DFT results

With r²SCAN, we obtain for intermetallic La₂Co₇ [No. 194] a volume of 15 Å^3/atom.

With r²SCAN, we obtain for LaPdCuSn2 [P4/nmm] a volume of 22 Å^3/atom.

With r²SCAN, we obtain for magnesium nickel palladium telluride (MgNi₂Pd₉Te₂) [No. 123] a volume of 16 Å^3/atom.

With r²SCAN, we obtain for MoO₃ (molybdenum(VI) oxide) [No. 148] a volume of 16 Å^3/atom. As measured, MoO3 (Pnma) has a volume of 12.69 Å³/atom (diffraction).

Calculations on Ti4CoGa3 [Pmm2] with r²SCAN yield a volume of 15 Å^3/atom.

Calculations on intermetallic UScPt₆ [No. 123] with r²SCAN yield a volume of 17 Å^3/atom.

With optB88-vdW, we obtain for Ca₂LiNTe [No. 123] a volume of 20 Å^3/atom.

Calculations on TlPO₃ (thallium metaphosphate) [No. 14] with r²SCAN yield a volume of 16 Å^3/atom.